Simulation summary

SbOI [P4/nmm] by r²SCAN+D4 => conduction-band effective mass 0.30 m_e
GaInSe3 [Cc] by r2SCAN meta-GGA (remark: without LO-TO splitting) => maximum zone-center phonon frequency (no LO-TO splitting) 278 1/cm
BeFeMgH6 [R3] by r2SCAN meta-GGA => density 2.55 g/cm³, E_coh per atom 2.84 eV/atom
zinc-blende CdTe by optB88-vdW => volume per atom 36.8 A^3/atom [measured: volume 34.01 Å³/atom (diffraction)]